* Y$_{2}$O$_{2}$S (space group P6$_{3}$/mmc): r2SCAN (remark: without LO-TO splitting) highest phonon wavenumber at q = 0 (without LO–TO splitting) 565 cm-1
* NiAs-type ScTe (space group P63/mmc), +2.4% uniaxial strain along [0001], other dimensions held: MACE-MPA-0 (machine-learned potential) (remark: without LO-TO splitting) highest phonon wavenumber at q = 0 (without LO–TO splitting) 161 cm-1
* NaAuTe (space group Pmma): r2SCAN (remark: without LO-TO splitting) highest phonon wavenumber at q = 0 (without LO–TO splitting) 194 cm-1
* CsLuSn2O6 (space group P63/mcm): r2SCAN (remark: without LO-TO splitting) highest phonon wavenumber at q = 0 (without LO–TO splitting) 552 cm-1
* hafnium tantalum silicide HfTaSi$_{2}$ (space group P4/mmm): PBEsol (remark: without LO-TO splitting) highest phonon wavenumber at q = 0 (without LO–TO splitting) 394 cm-1
* HgHfF6 (space group R-3): r2SCAN (remark: without LO-TO splitting) highest phonon wavenumber at q = 0 (without LO–TO splitting) 618 cm-1
* SrVO2N (space group P4mm): r2SCAN (remark: without LO-TO splitting) highest phonon wavenumber at q = 0 (without LO–TO splitting) 983 cm-1
* Ti2AlB (space group P63/mmc): PBEsol (remark: without LO-TO splitting) highest phonon wavenumber at q = 0 (without LO–TO splitting) 616 cm-1
* ZrW3N4 (space group Pm-3m): PET-OMAD-S (machine-learned potential) (remark: without LO-TO splitting) highest phonon wavenumber at q = 0 (without LO–TO splitting) 568 cm-1
* cubic BAs, at p = 2.5 GPa: PBEsol (remark: without LO-TO splitting) highest phonon wavenumber at q = 0 (without LO–TO splitting) 705 cm-1 [lab value: BAs (zinc blende, F-43m) at ambient pressure: highest zone-centre phonon 698 cm⁻¹ (single crystal, 294 K, Raman spectroscopy)]
* OsTe2 (space group Pa-3): PBEsol (remark: without LO-TO splitting) highest phonon wavenumber at q = 0 (without LO–TO splitting) 208 cm-1
* zinc-blende CuI: r2SCAN+rVV10 (remark: without LO-TO splitting) highest phonon wavenumber at q = 0 (without LO–TO splitting) 138 cm-1 [lab value: highest zone-centre phonon 133 cm⁻¹ (single crystal, 80 K, Raman)]
* rock-salt NaCl, at p = 2 GPa: PBEsol (remark: without LO-TO splitting) highest phonon wavenumber at q = 0 (without LO–TO splitting) 199 cm-1 [lab value: NaCl (Fm-3m): highest zone-centre phonon 164 cm⁻¹ (film, far-infrared transmission)]
* MgCdTe2 (space group P-4m2): PBEsol (remark: without LO-TO splitting) highest phonon wavenumber at q = 0 (without LO–TO splitting) 255 cm-1
* RbSbS$_{2}$ (space group C2/c): r2SCAN (remark: without LO-TO splitting) highest phonon wavenumber at q = 0 (without LO–TO splitting) 340 cm-1
* Na2TiMo2O9 (space group P3c1): r2SCAN (remark: without LO-TO splitting) highest phonon wavenumber at q = 0 (without LO–TO splitting) 959 cm-1
* hcp Ag: revPBE (remark: without LO-TO splitting) highest phonon wavenumber at q = 0 (without LO–TO splitting) 168 cm-1
* AlPO$_{4}$ (space group I-4), at p = 12 GPa: PBEsol (remark: without LO-TO splitting) highest phonon wavenumber at q = 0 (without LO–TO splitting) 1075 cm-1
* magnesium beryllium nitride MgBe$_{2}$N$_{2}$ (space group P-3m1), at p = 3 GPa: PBEsol (remark: without LO-TO splitting) highest phonon wavenumber at q = 0 (without LO–TO splitting) 805 cm-1
* ScAu intermetallic (space group Pm-3m): LDA (remark: without LO-TO splitting) highest phonon wavenumber at q = 0 (without LO–TO splitting) 157 cm-1
* SiGeO$_{4}$ (space group Cmmm), biaxial ε$_{∥}$ = -0.75%, (001) plane: PBEsol (remark: without LO-TO splitting) highest phonon wavenumber at q = 0 (without LO–TO splitting) 887 cm-1
* R-Nb$_{2}$O$_{5}$: r2SCAN+rVV10 (remark: without LO-TO splitting) highest phonon wavenumber at q = 0 (without LO–TO splitting) 831 cm-1 [lab value: highest zone-centre phonon 995 cm⁻¹ (N, 298 K)]
* barium iodide BaI$_{2}$ (space group P-62m): r2SCAN (remark: without LO-TO splitting) highest phonon wavenumber at q = 0 (without LO–TO splitting) 104 cm-1
* Mg4TiSnO8 (space group F-43m): PBEsol (remark: without LO-TO splitting) highest phonon wavenumber at q = 0 (without LO–TO splitting) 736 cm-1
* barium magnesium fluoride BaMg$_{2}$F$_{6}$ (space group Fm-3m): r2SCAN+rVV10 (remark: without LO-TO splitting) highest phonon wavenumber at q = 0 (without LO–TO splitting) 519 cm-1
* TiPd$_{2}$ intermetallic (space group I4/mmm): PBEsol (remark: without LO-TO splitting) highest phonon wavenumber at q = 0 (without LO–TO splitting) 214 cm-1
* hafnium molybdenum oxide HfMo$_{2}$O$_{8}$ (space group P4/nnc): r2SCAN (remark: without LO-TO splitting) highest phonon wavenumber at q = 0 (without LO–TO splitting) 992 cm-1
* zinc-blende AlP (space group F-43m), -1% biaxial strain in the (001) plane: PBEsol (remark: without LO-TO splitting) highest phonon wavenumber at q = 0 (without LO–TO splitting) 441 cm-1 [lab value: unstrained AlP (F-43m): zone-centre TO phonon 54.6 meV (300 K)]
* yttrium rhodium carbide YRh$_{3}$C (space group Pm-3m): PET-OMAD-S (machine-learned potential) (remark: without LO-TO splitting) highest phonon wavenumber at q = 0 (without LO–TO splitting) 365 cm-1
* sodium holmium titanium oxide NaHoTi$_{2}$O$_{6}$ (space group P2$_{1}$/m): r2SCAN (remark: without LO-TO splitting) highest phonon wavenumber at q = 0 (without LO–TO splitting) 811 cm-1
* MgCNi$_{3}$ (space group Pm-3m), biaxial ε$_{∥}$ = +2%, (001) plane: PET-MAD-S 1.6 (machine-learned potential) (remark: without LO-TO splitting) highest phonon wavenumber at q = 0 (without LO–TO splitting) 647 cm-1
* hcp Ti, biaxial ε$_{∥}$ = +0.8%, (0001) plane: WC (remark: without LO-TO splitting) highest phonon wavenumber at q = 0 (without LO–TO splitting) 199 cm-1